Task: estimate the r²SCAN+rVV10 with HSE06 band edges result for Br vacancy in LiCaYBr6 in P-31c.
Answer: unpaired electrons (charge +1) 0.00, unpaired electrons (charge 0) 1 and unpaired electrons (charge -1) 0.00

Task: estimate the DFT (r2SCAN) result for BeSnAsP in I212121 (remark: signs depend on the cell's orientation).
Answer: electrons' part of the Pockels coefficient (r63) 1.26 pm/V, electrons' part of the Pockels coefficient (r52) 1.34 pm/V and electrons' part of the Pockels coefficient (r41) 1.35 pm/V

Task: estimate the r²SCAN and r²SCAN+rVV10 result for PNF2 in Cmc21 (remark: signs depend on the cell's orientation).
Answer: ions' part of the Pockels coefficient (r23) 1.17 pm/V, ions' part of the Pockels coefficient (r33) -0.42 pm/V, ions' part of the Pockels coefficient (r42) 0.39 pm/V, ions' part of the Pockels coefficient (r13) 0.26 pm/V and ions' part of the Pockels coefficient (r51) 0.07 pm/V

Q: What does r²SCAN+rVV10 give for gibbsite ATH in P21/c?
A: The mean on site force constant (Al) is 363 N/m, the mean on site force constant (O) is 438 N/m and the mean on site force constant (H) is 268 N/m.

Task: estimate the r²SCAN with HSE06 band edges result for Sr on Ag's site in AgBi4F13 in I-4 (remark: further charges may be stable).
Answer: unpaired electrons (charge +1) 0.00 and unpaired electrons (charge 0) 1

Task: estimate the DFT (r2SCAN) result for SrMg3Pt2 in C2/m.
Answer: nearest neighbours (Mg–Pt) 2.58 Å and nearest neighbours (Sr–Pt) 3.32 Å

Q: What does DFT (r2SCAN) give for Cu15Zn4Si in P4/mmm?
A: The resistivity times mean free path along worst axis is 9.58 ×10⁻¹⁶ Ω m².

Task: estimate the hybrid DFT (HSE06) result for tetragonal CuInSe2(101)/tetragonal CuAlSe2(101) (remark: not checked against measurements).
Answer: valence offset (film less substrate) 0.25 eV and conduction offset (film less substrate) -1.32 eV

Q: What does r²SCAN+SOC give for AgZnGaTe3 in Cm (remark: The undoped crystal's own electrons and holes change the coefficient by 10 μV/K or more up to 10¹⁸ per cm³ at 600 K and up to 10¹⁹ at 900 K, and the second set's often at heavier doping and lower temperature too. Those values, of which some even have their sign reversed, hang on the gap, and on giving electrons and holes the same relaxation time. r2SCAN usually makes a gap too narrow. HSE06 gives these bands a gap of 0.83 eV)?
A: The undoped carriers of each sign (300 K) is 6.7e+14 per cm³, the undoped carriers of each sign (600 K) is 2.3e+17 per cm³ and the undoped carriers of each sign (900 K) is 2.6e+18 per cm³.

Task: estimate the DFT (r2SCAN) result for ZnWN2 in P63mc.
Answer: rms displacement along one axis at 298 K (Zn) 0.081 Å, rms displacement along one axis at 298 K (W) 0.040 Å and rms displacement along one axis at 298 K (N) 0.058 Å

Q: What does rVV10 give for titanite-type CaSi2O5 in C2/c?
A: The formation energy is -3.0 eV per atom.
In experiments on CaSi2O5 (P-1), the formation enthalpy is -3.217 eV per atom (by high-temperature oxide melt calorimetry).

Q: What does DFT (r2SCAN) give for AgGa2Si2As5 in C2?
A: The calculated band gap is 0.8 eV.

Q: What does r²SCAN+rVV10 give for Li2PaBr6 in P-31m?
A: The exfoliation energy is 11.3 meV/Å², the exfoliation energy is 51 meV/atom, the layer ionisation energy is 5.41 eV and the layer electron affinity is 4.14 eV.

Q: What does DFT (r2SCAN) give for Zr2WZn in P4/mmm?
A: The states at the Fermi level per eV per atom of its element (Zr 4d) is 0.83, the states at the Fermi level per eV per atom of its element (W 5d) is 0.87 and the states at the Fermi level per eV per atom of its element (Zn 3d) is 0.018.

Q: What does r²SCAN+U give for KFeCl3 in Pnma (temp. 300 K)?
A: The median speed (heat carriers along the best direction) is 1.6 km/s and the median lifetime (heat carriers along the best direction) is 2.3 ps.

Task: estimate the DFT (r2SCAN) result for SrCa2YRh in P4/mmm.
Answer: mean Bader charge (Sr) 0.86 e, mean Bader charge (Ca) 1.15 e, mean Bader charge (Y) 0.28 e and mean Bader charge (Rh) -3.45 e

Q: What does DFT-PBEsol give for La3BiS2 in P-3m1?
A: The bulk modulus is 74 GPa.

Task: estimate the DFT (r2SCAN) result for CuMnTe3 in P-1.
Answer: states at the Fermi level per eV per atom of its element (Cu 3d) 0.26, states at the Fermi level per eV per atom of its element (Mn 3d) 0.35, states at the Fermi level per eV per atom of its element (Te 5s) 0.018 and states at the Fermi level per eV per atom of its element (Te 5p) 0.65

Task: estimate the PET-OMat-S (machine-learned potential) result for Na4GaBr5 in C2/m.
Answer: shear modulus (Hill average) 10.30 GPa, Young's modulus (Hill average) 26.12 GPa, Poisson's ratio (Hill average) 0.268, longitudinal speed of sound in a polycrystal 3.155 km/s, transverse speed of sound in a polycrystal 1.776 km/s and elastic Debye temperature 192.5 K

Task: estimate the DFT (r2SCAN) result for Ca3Pt2In in Immm.
Answer: nearest neighbours (Ca–Pt) 2.88 Å and nearest neighbours (Pt–In) 2.98 Å

Q: What does r²SCAN+rVV10 give for Ba2RuRhSi2 in P-4m2?
A: The exfoliation energy is 35.2 meV/Å², the exfoliation energy is 103 meV/atom, the layer states at Fermi level is 0.73 per eV per atom, the layer work function is 2.45 eV and the layer net moment is 0.46 μB per formula unit.

Q: What does DFT (r2SCAN) give for MgScRhO4 in Imma (temp. 600 K)?
A: The frequency below which heat is carried (50%) is 78 cm-1 and the frequency below which heat is carried (90%) is 190 cm-1.

Task: estimate the hybrid DFT (HSE06) result for ZrSnTe4 in Cmc21.
Answer: calculated least direct gap 0.84 eV and calculated band gap with spin-orbit coupling 0.63 eV

Task: estimate the DD-r²SCANH with spin-orbit coupling result for SrHfO3 in R-3c.
Answer: calculated band gap 6.8 eV
In experiments on SrHfO3 (cubic perovskite, Pm-3m), the band gap is 6.1 eV.